- ordered SrTe0.5S0.5 in P4/mmm, #123: PBE+D3(BJ) calculated band gap 2.05 eV
- Cs3HSe2O8 in C2/m, #12: HSE06 calculated band gap 6.12 eV
- Ba2ZrS4 in Cmce, #64: HSE06 calculated band gap 1.52 eV
- GaAl2N3 in P3m1, #156, P3m1 order with 17% unlike pairs: HSE06@PBE calculated band gap 4.29 eV [experiment: GaAl2N3 (alloy, P63mc): band gap = 4.87 eV (film, optical transmittance and reflectance)]
- KBiSe2 in Fdd2, #43: r2SCAN+rVV10 calculated band gap 1.74 eV [experiment: KBiSe2 (R-3m): band gap = 1.09 eV (powder, diffuse reflectance)]
- LaY2MnO in P4/mmm, #123: r²SCAN calculated band gap 0.00 eV
- BOF in I-4, #82: r2SCAN0 calculated band gap 9.92 eV
- Li3Ag9Au4Te8 in R3: HSE06 calculated band gap 0.81 eV
- NaSbTeSe in R3m, #160: HSE06+D3 calculated band gap 1.37 eV
- Na2CuH4 in I4/mmm, #139: r²SCAN calculated band gap 0.00 eV
- ordered CsBr0.75Cl2.25 in Pm, #6: r2SCAN+rVV10 calculated band gap 2.74 eV
- K2HgI2F2 in I4/mmm, #139: HSE06 calculated band gap 3.01 eV